First-principles data

Q: What does PBEsol on HSE06 bands+SOC give for ordered Mg₀.₅Zn₀.₅S₀.₅Se₀.₅ [No. 25] (+0.8% (010) biaxial strain)?
A: The directionally averaged electron mobility at 300 K is 338.1 cm²/Vs, the mean μ_e in the strained plane at 300 K is 352.9 cm²/Vs, the out-of-plane electron mobility at 300 K under in-plane strain is 308.6 cm²/Vs, the hole mobility μ_h at 300 K (averaged over directions) is 32.66 cm²/Vs, the 300 K average hole mobility in the plane of the applied strain is 29.24 cm²/Vs and the 300 K hole mobility in the direction normal to the strained plane is 39.49 cm²/Vs.

Q: What does PET-OMat-S (machine-learned potential) give for Al₃AgPtRh [No. 99]?
A: The cell volume per atom is 15 Å³ per atom.

Task: estimate the r²SCAN+rVV10 result for Mn₂Li₂OS₂ [No. 139].
Answer: maximum on-site magnetic moment 3.88 Bohr magnetons, μ_0M_s 0.00 T and FM stabilisation energy against the most favourable competing order -171 meV per magnetic atom

Q: What does PBE give for CuIr [No. 123]?
A: The lowest zone-center optical phonon frequency (negative if imaginary) is 161.7 1/cm.

Q: What does PBE give for calcium diantimonide [No. 11]?
A: The heat of formation is -0.6 eV atom⁻¹.

Q: What does optB88-vdW give for 3R-calcium disilicide [No. 166] (external pressure of 4 GPa)?
A: The bulk resistivity × MFP, c direction is 37.60 10⁻¹⁶ Ω m².

Task: estimate the LDA result for CdCoIrSi [No. 99].
Answer: magnetic moment per atom 0.0 μ_B/atom

Q: What does HSE06 give for yttrium oxybromide [No. 129]?
A: The computed min. direct gap is 5.70 eV.

Q: What does r²SCAN give for alpha-lithium oxide?
A: The heat of formation is -2.0 eV atom⁻¹.
In the lab, it shows a formation enthalpy of -598 kJ/mol (298 K, Kubaschewski thermochemical tables).

Task: estimate the HSE06 result for α-germanium selenide.
Answer: computed min. direct gap 0.37 eV
In experiments on GeSe (Pnma), the smallest direct gap is 1.21 eV (orthorhombic layered, 300 K, photoreflectance).

Q: What does r²SCAN+U give for NbMnBa₃O₇ [No. 107]?
A: The crystal density is 6.22 g/cm^3, the formation energy ΔE_cp relative to the most competing phases is 35 meV/atom and the density of states at the Fermi level is 0.17 per eV per atom.

Q: What does PBEsol give for MgNaGe [No. 129] (remark: doubtful: the cell is unstable against strain in DFT)?
A: The single-crystal elastic constant C11 is 14.83 GPa, the single-crystal elastic constant C12 is 44.44 GPa, the single-crystal elastic constant C13 is 23.91 GPa, the single-crystal elastic constant C33 is 48.90 GPa and the single-crystal elastic constant C44 is 15.57 GPa.

Task: estimate the r²SCAN result for B2P2O7F2 [C2].
Answer: heat of formation -2.5 eV atom⁻¹

Task: estimate the PET-OMat-S (machine-learned potential) result for WRuRhAl [P4mm].
Answer: lowest zone-center optical phonon frequency (negative if imaginary) 126.2 1/cm

Q: What does at 0 K, r²SCAN give for brownmillerite dicalcium aluminate?
A: The largest component of the clamped Pockels tensor is 1.11 pm/V, the clamped Pockels figure of merit n³r maximised over direction is 6.3 pm/V and the maximum clamped n³r/ε (ε along the applied field) is 0.44 pm/V.

Q: What does PBE, for the best-conducting or the mean polarisation give for Pd2SnPo [P-6m2] (wavelength: 633, thickness: 10)?
A: The lowest plasmon energy ħω_p (highest-conductivity or averaged polarization) is 13.07 eV.